DFT results

cubic barium aluminum tantalate (Fm-3m, no. 225); LDA (remark: doubtful); harmonic average of the effective mass of holes over crystal directions: 1.121 m_0
Li2AgP (P63/mmc); HSE06; computed E_g: 0.00 eV
rhombohedral sodium azide (R-3m, no. 166); LDA; computed direct gap E_g,dir: 4.309 eV
Si2GeSn (P-4m2), +1% biaxial strain in the (001) plane; WC; E_strained − E_unstrained: 1.816 meV atom⁻¹; average in-plane stress (tensile positive): 1.161 GPa
orthorhombic HfK4Te3Br2 (Cmcm, no. 63); HSE06; HSE06 band gap: 1.10 eV
B2 AuMg (Pm-3m, no. 221), uniaxially strained by -0.8% along [001]; vdW-DF-cx; electronic density of states near the Fermi level (within about 0.2 eV): 0.273 states/eV per atom; average Fermi velocity: 13.06 10⁵ m/s; orientationally averaged unscreened plasma frequency: 8.806 eV; intraband plasma energy for polarisation parallel to the basal plane: 8.810 eV; ω_p ∥ c: 8.800 eV; mean ρ_0 × λ over crystal directions: 8.781 10⁻¹⁶ Ω m²
half-Heusler RuNbSb; PBEsol; crystallographic density D_x: 9.141 g cm⁻³; mean nearest-neighbour distance: 2.651 angstrom; length of lattice vector a: 6.122 angstrom; average nearest-neighbor distance at the 8-coordinate Ru site: 2.651 angstrom [lab value: a = 6.137 Å (experimental value quoted from Evers et al.)]
orthorhombic silicon dioxide (Pna21, no. 33); PBEsol; static k value: 3.9 [lab value: SiO2 (amorphous, fused quartz): static permittivity = 3.9 (at 1 MHz)]